First-principles data

Within Boltzmann equation in r2SCAN, TiLi4GeO6 in C2/m is found to have a ratio of coherence conductivity κ_c to total lattice thermal conductivity κ_L at 300 K (BTE with the r2SCAN functional) of 21 %, an isotropic average of the lattice thermal conductivity at 300 K at the r2SCAN level of 4.1 W/(m·K), an anisotropy factor κ_lat(max)/κ_lat(min) at T = 300 K from the BTE with the r2SCAN meta-GGA of 1.85, a smallest eigenvalue of the κ_L tensor at 300 K (r2SCAN-BTE) of 2.65 W/(m·K) and an average relative linewidth ⟨Γ/ω⟩ at 300 K from the r2SCAN phonon Boltzmann equation of 4.5 %.
Within optB88-vdW, the mercury beryllium phosphide HgBe2P2 in P-3m1 is found to have a D(E) averaged from about 0.2 eV below to about 0.2 eV above E_F of 0.280 states/eV per atom.
Within PBE, the lanthanum chromium oxide LaCrO3 in R-3 is found to have a calculated density of 5.91 g cm⁻³, an energy above the lowest-energy combination of other phases of 231 meV/atom and a cohesive energy per atom of 6.09 eV/atom. In the lab, LaCrO3 (Pnma) shows a density of 6.7 g/cm³.
Within PW91, rock-salt TiN (at a pressure of 4.5 GPa) is found to have a mean atomic volume of 9.4 Å3/atom. Experiment gives TiN (Fm-3m) at ambient pressure a volume of 9.49 Å³/atom (diffraction).
Cs2CoP2 in Cmcm was studied in r²SCAN, where its calculated density equals 4.25 g cm⁻³, its energy above the lowest-energy combination of other phases equals 68 meV/atom, its cohesive energy per atom equals 3.03 eV/atom and its N(E_F) equals 0.15 per eV per atom.
Within r²SCAN, the (21-31) face of neodymium yttrium titanium oxide Nd3YTi4O14 in R-3m is found to have a surface energy of 1.17 J/m2.
Within r²SCAN, the Eu-Ru-Ga compound EuRuGa2 in Cmcm is found to have a mean atomic volume of 19.7 Å3/atom.
Within r²SCAN, TiCuAl2 in P4/mmm is found to have a theoretical energy band gap of 0.00 eV.
MgNaPO4 in P21/c was studied in r²SCAN, where its total magnetic moment per atom equals 0.00 μB per atom.
the Ca-Nd-Pd compound CaNd2Pd2 in R-3 was studied in r²SCAN, where its calculated density equals 6.85 g cm⁻³, its energy above the lowest-energy combination of other phases equals 14 meV/atom and its N(E_F) equals 0.76 per eV per atom.
Within PBEsol, wurtzite InN in P63mc is found to have a stiffness matrix element C44 of 47.95 GPa, a Hill-averaged Poisson ratio of 0.323, an empirical-model Hv of 8.171 GPa, a longitudinal wave speed c_L in a polycrystal of 5.480 km/s, a transverse wave speed c_T in a polycrystalline solid of 2.800 km/s and a Debye characteristic temperature from elastic data of 374.6 K. In the lab, it shows a Knoop hardness of 1140 kgf/mm², or 11.18 GPa (wurtzite) and a Debye temperature of 660 K (wurtzite, calorimetric, calorimetry). In the lab, InN (P63mc) shows a C44 of 55 GPa (film, grazing-incidence inelastic x-ray scattering).
the lithium tungsten oxide Li4WO5 in I4 was studied in r²SCAN, where its mean atomic volume equals 8.8 Å3/atom.
the sodium scandium molybdenum oxide Na3ScMoO5 in C2/m was studied in r²SCAN, where its total magnetic moment per atom equals 0.00 μB per atom.
KTiSb in P4/nmm was studied in r2SCAN+rVV10, where its mean atomic volume equals 29.3 Å3/atom.
the barium scandium fluoride Ba3Sc4F18 in R3 (spin polarisation off) was studied in r²SCAN, where its formation energy from the elements equals -4.23 eV/atom.
Mo2Cr4Mn5 in R-3m was studied in PBEsol, where its mean atomic volume equals 11.6 Å3/atom.